## Ga3Au3S3Te2Se in Cm
r2SCAN results
density of states within about 0.4 eV of the Fermi energy: 0.216 states/eV per atom

## ScYO3 in R-3
r2SCAN results
α_e: 3.10
e⁻ polaron binding energy: 255 meV
average energy of the polar longitudinal-optic modes: 79 meV

## SnY2 in P4/nmm
r2SCAN results
formation energy per atom: -0.74 eV/atom

## C13H10F2N2O3 in P-1
r²SCAN+rVV10 results
formation energy relative to the convex hull: 257 meV/atom
cohesive energy of the solid: 5.16 eV/atom
ρ: 1.59 g/cm^3

## Mg8Au3Sn2 in Cmmm, (010) surface, 6.8 Å film
mBEEF results
WF: 4.58 eV

## IrCo2Nb2 in P4/mbm
r2SCAN results
number of electrons in occupied 4d states per Nb atom: 4.3
occupied Nb 4d band center relative to the Fermi level: -2.97 eV
number of electrons in occupied 3d states per Co atom: 7.8
occupied Co 3d band center relative to the Fermi level: -2.56 eV
number of electrons in occupied 5d states per Ir atom: 7.9
occupied Ir 5d band center relative to the Fermi level: -3.10 eV

## L12 InPt3, uniaxial strain ∥ [111]: +1.5%
SCAN+rVV10 results
density of states within about 0.2 eV of the Fermi energy: 0.658 states/eV per atom
mean Fermi speed: 4.164 10⁵ m/s
strain energy per atom: 2.503 meV/atom
σ (uniaxial, tension positive): 3.583 GPa

## UAsSe in P4/nmm
HSE06 results
calculated band-gap energy: 0.00 eV
experimental value: band gap 0 eV (PbFCl type, metallic, no gap)

## ZnCd2Te3 in P3m1, -0.5% equibiaxial strain in (0001)
Stillinger-Weber (force field) results
lowest optical phonon frequency at Γ (imaginary shown as negative): 43.39 cm^-1

## SnBr4 in P21/c
r²SCAN+rVV10 results
cell volume per atom: 35.5 Å³ per atom
experimental value: volume 38.96 Å³/atom (diffraction)

## TlAcSe2O8 in C2/m
r2SCAN results
formation energy relative to the convex hull: 35 meV/atom
cohesive energy of the solid: 4.27 eV/atom
ρ: 5.42 g/cm^3
SOC-corrected formation energy: -1.468 eV/atom

## HgAgSI in P212121
r²SCAN+rVV10 results
r.m.s. amplitude of vibration of silver parallel to the a axis at 298 K: 0.256 angstrom
b-axis RMS displacement of Ag at 298 K: 0.216 angstrom
u_rms,∥c(Ag, 298 K): 0.241 angstrom
r.m.s. amplitude of vibration of mercury parallel to the a axis at 298 K: 0.153 angstrom
b-axis RMS displacement of Hg at 298 K: 0.195 angstrom
u_rms,∥c(Hg, 298 K): 0.206 angstrom

## U2H2I3Br in P3m1
HSE06 results
calculated minimum direct energy gap: 1.96 eV

## Pb7Sb2F20 in P-1
r²SCAN+rVV10 results
cell volume per atom: 16.4 Å³ per atom

## GaCo7 in I4/mmm
r2SCAN results
remark: doubtful
bulk elastic modulus: 193 GPa

## melt-quenched amorphous GaGeTe (atomic ratio Ga:Ge:Te = 8:25:67)
r²SCAN+rVV10 results
remark: a learned potential made the glass; this method failed its lab check; its conductivities tend to be low
Allen–Feldman thermal conductivity κ_AF at T = 600 K: 0.136 W/mK

## Ta2Zn3O8 in Cmce
AK13 results
remark: doubtful
m_h* (harmonic average over directions): 4.671 m0

## Sb2Se3 in C2/m
HSE06+SOC results
largest principal value of the undoped σ/τ tensor at 600 K: 0.0059 ×10¹⁸ per Ω m s
largest principal value of the undoped σ/τ tensor at 900 K: 0.15 ×10¹⁸ per Ω m s
σ_2/τ (undoped, 600 K): 0.0057 ×10¹⁸ per Ω m s
σ_2/τ (undoped, 900 K): 0.13 ×10¹⁸ per Ω m s
undoped electrical conductivity over relaxation time along the third principal axis at 600 K: 0.0026 ×10¹⁸ per Ω m s
undoped electrical conductivity over relaxation time along the third principal axis at 900 K: 0.065 ×10¹⁸ per Ω m s

## CuGdO3 in R-3c
r2SCAN results
conduction-band effective mass parallel to the ab plane: 1.9 m0
effective electron mass in the c direction: 1.1 m0

## Fe14CrV in Cmmm
r2SCAN results
magnetization: 1.89 T
DOS spin polarization at E_F: -8 %

## Cd2Sc2C in R-3m
r2SCAN results
principal component of the electric field gradient at the scandium site: 0.23 ×10²¹ V/m²
(V_xx − V_yy)/V_zz at the Sc site: 0.00
absolute value of the nuclear quadrupole coupling constant of scandium: 1.20 MHz
highest pure quadrupole resonance frequency of scandium: 0.257 MHz
principal component of the electric field gradient at the cadmium site: -8.09 ×10²¹ V/m²
(V_xx − V_yy)/V_zz at the Cd site: 0.00

## ZnBeTe2 in I-42d, temperature: 300, mass of: Zn, mass: 24.3
Boltzmann equation in r²SCAN+rVV10, with Zn's mass set to 24.3 results
average lattice thermal conductivity at 300 K (BTE, r2SCAN) with the atomic mass of one element changed: 32.01 W/mK
lattice thermal conductivity along the most conductive direction at 300 K (BTE, r2SCAN, atomic mass of one element changed): 33.37 W/mK
r2SCAN BTE phonon thermal conductivity κ_ph in the direction of poorest heat conduction at 300 K, with one element assigned a different mass: 29.29 W/mK
lattice thermal conductivity anisotropy κ_max/κ_min at 300 K with one element's mass changed (BTE, r2SCAN): 1.14
mean phonon thermal conductivity of the isotopically pure crystal at 300 K from the Boltzmann transport equation in r2SCAN, with the mass of one element altered: 40.74 W/mK
mean relative phonon linewidth at 300 K (BTE, r2SCAN, one element's mass changed): 0.35 %

## Sn2PtIr in Pmma
r2SCAN results
density of states at the Fermi level with spin-orbit coupling: 0.39 per eV per atom

## EuNaRb2Br6 in Fm-3m
r²SCAN+rVV10 results
valence-band separation E_v1 − E_v2 within the VBM spin channel: 0.00 eV